Simulation summary

| compound | space group | case | functional | remark | result | experimental value |
|---|---|---|---|---|---|---|
| (001)-oriented CoSi$_2$ surface | Cmce | terminated by a half layer of Si over Si | r2SCAN | - | mean surface energy 2.34 J/m²; mean tensile surface stress averaged over directions 0.6 N/m | - |
| Pt$_7$Rh$_7$Ru$_2$Ta$_4$ | P4/mmm | - | r2SCAN | - | formation energy -0.55 eV/atom | - |
| glassy As$_{39}$Te$_{33}$Se$_{28}$ (at.%) | - | - | r2SCAN+rVV10 | a learned potential made the glass; this method failed its lab check; its conductivities tend to be low | Allen-Feldman thermal conductivity (600 K) 0.138 W/(m K) | - |
| CeTl$_3$Sb$_3$Se$_8$ | R-3m | - | r2SCAN+rVV10 | - | energy above hull 37 meV/atom; cohesive energy 3.42 eV/atom; density 6.48 g/cm³; formation energy with spin-orbit coupling -0.627 eV/atom | - |
| amorphous Sn73In27 oxide | - | - | r2SCAN+rVV10 | a learned potential made the glass | harmonic heat capacity (100 K) 0.157 J/(g K); harmonic heat capacity (150 K) 0.233 J/(g K); harmonic heat capacity (200 K) 0.292 J/(g K); harmonic heat capacity (250 K) 0.336 J/(g K); harmonic heat capacity (300 K) 0.369 J/(g K); harmonic heat capacity (400 K) 0.410 J/(g K) | - |
| Ti$_4$Hg$_2$BiAgO$_{12}$ | Immm | - | a fit to the RPA's screening (on r2SCAN's bands) | - | inverse range of the screening 1.44 Å⁻¹ | - |
| RhSc$_3$C$_4$ | C2/m | conduction electrons | r2SCAN+SOC | The undoped crystal's own electrons and holes change the coefficient by 10 μV/K or more up to 10²¹ per cm³ at 300 K, up to 10²¹ at 600 K and up to 10²¹ at 900 K, and the second set's often at heavier doping and lower temperature too. Those values, of which some even have their sign reversed, hang on the overlap, and on giving electrons and holes the same relaxation time. r2SCAN can close a real gap | Seebeck coefficient at 300 K (doping 1e+18 per cm³) 17 μV/K; Seebeck coefficient at 300 K (doping 1e+19 per cm³) 17 μV/K; Seebeck coefficient at 300 K (doping 1e+20 per cm³) 15 μV/K; Seebeck coefficient at 300 K (doping 1e+21 per cm³) -13 μV/K | - |
| MoSi2-type PdTi$_2$ | I4/mmm | +1% uniaxial deformation along [001] | PBEsol | - | volume 15.5 Å³/atom | unstrained PdTi2 (I4/mmm): volume 16.00 Å³/atom (diffraction) |
| Ru2Ga3 | I4/mmm | - | r2SCAN | - | nearest neighbours (Ru–Ga) 2.56 Å | - |
| Mo$_4$Co$_5$Na$_2$O$_{16}$Cl$_4$ | P-1 | - | r2SCAN+U | - | effective density of valence states at 300 K 7.7e+19 per cm³; distance to the next valence band of its spin 0.14 eV; distance to the valence top of the other spin 0.28 eV | - |
| Pt$_2$LaSrAs$_2$ | P-3m1 | - | r2SCAN | - | states at the Fermi level 0.20 per eV per atom | - |
| Ir$_2$In$_2$O$_7$ | Fd-3m | - | r2SCAN | - | volume 11.4 Å³/atom | - |